Computed values

We ran r²SCAN on a tetragonal SrPbBr₂F₂(001) slab in #99 and found that its surface energy is 0.11 J/m2. We ran HSE06 on monoclinic CsBe₂Cl₅ in #5 and found that its theoretical least direct gap is 7.38 eV and its theoretical band gap with spin-orbit coupling is 7.36 eV. We ran HSE06+D3 on monoclinic C₂N₄O₄Te₃ in #15 (ε_[010] = -2.4%, uniaxial) and found that its theoretical band gap is 1.24 eV. We ran r²SCAN on V4MnRu3 in P4/mmm and found that its states at the Fermi level is 0.88 per eV per atom. When a monoclinic BaYAlTiO₆(001) slab in #8 is calculated with r²SCAN (remark: may be polar), the surface energy is 1.12 J/m2. We ran r²SCAN+rVV10 on I4/mmm Ba4Sb2O(001) on C2/m AlNbO4(20-1) and found that its work of separation is 0.73 J/m², its shortest distance across is 2.55 Å and its interface dipole is 0.98 eV. We ran r²SCAN on KEu(SO4)2 in P-1 and found that its hole mass (at 6° from b) is 6.5 m_e and its hole mass (at 8° from [10−1]) is 34 m_e. We ran r²SCAN shifted to the HSE06 gap on tetragonal Bi₂Cu₂O₂TeSe in #99 and found that its theoretical onset above band gap is 0.40 eV, its onset of direct absorption at 10 per μm is 1.84 eV, its direct absorption at 589 nm is 28 per μm and its efficiency of an ideal solar cell 0.5 μm thick by direct absorption is 12.1 %. We ran r²SCAN on orthorhombic CaRu₂C₂ in #70 and found that its field gradient Vzz (Ca) is 2.04 ×10²¹ V/m², its field gradient's asymmetry (Ca) is 0.94, its quadrupole coupling size (Ca) is 2.01 MHz, its highest NQR line (Ca) is 0.391 MHz, its field gradient Vzz (Ru) is 6.00 ×10²¹ V/m² and its field gradient's asymmetry (Ru) is 0.10. We ran rev-vdW-DF2 on MgCr2O4 in Fd-3m and found that its spin moment of Cr is 2.33 μB. In experiments on it, the ordered moment is 2.2 μB (spinel, for Cr). When an Al_Ti center in 1T-titanium disulfide (growth conditions most conducive to defect formation) is calculated with r²SCAN+rVV10 with HSE06 band edges (remark: further charges may be stable), the formation energy with Fermi level in mid gap is 0.58 eV. When hexagonal Ti₂₀Ga₉Sn₆ in #193 is calculated with r²SCAN, the largest atomic moment is 0.59 μB, the magnetisation is 0.00 T, the size of the spin polarisation at Fermi level is 0.00 % and the lead of parallel spins over the best other order is -9 meV per magnetic atom. When tetragonal CaRuIrSi₂ in #119 is calculated with r²SCAN, the permittivity at 633 nm (ε1) is 3.6 and the permittivity at 633 nm (ε2) is 18. We ran r²SCAN on the 119Sn Mössbauer parameters of tetragonal La₂Pt₄Al₃Sn in #115 and found that its isomer shift against CaSnO3 or SnO2 (Sn) is 1.53 mm/s, its quadrupole splitting (Sn) is 0.44 mm/s, its field gradient Vzz (Sn) is -5.35 ×10²¹ V/m² and its field gradient's asymmetry (Sn) is 0.00. When rhombohedral TlZnGaO₄ in #160 is calculated with HSE06, the lattice thermal conductivity along a at 300 K by the Boltzmann equation in HSE06 is 15.31 W/(m K), the lattice thermal conductivity along b at 300 K by the Boltzmann equation in HSE06 is 15.31 W/(m K), the lattice thermal conductivity along c at 300 K by the Boltzmann equation in HSE06 is 11.61 W/(m K), the free path beyond which half of the heat is carried at 300 K by the Boltzmann equation in HSE06 is 131.2 nm, the mean lattice thermal conductivity with one isotope of each element at 300 K by the Boltzmann equation in HSE06 is 14.20 W/(m K) and the share of the heat-carrying phonons' scattering that is by four-phonon collisions at 300 K by the Boltzmann equation in HSE06 is 7.0 %. When the (100) surface of Y2P4O13 in C2221 (ending in half a plane of O over 2 O, from the bulk band edges) is calculated with r²SCAN, the surface electron affinity is 2.38 eV.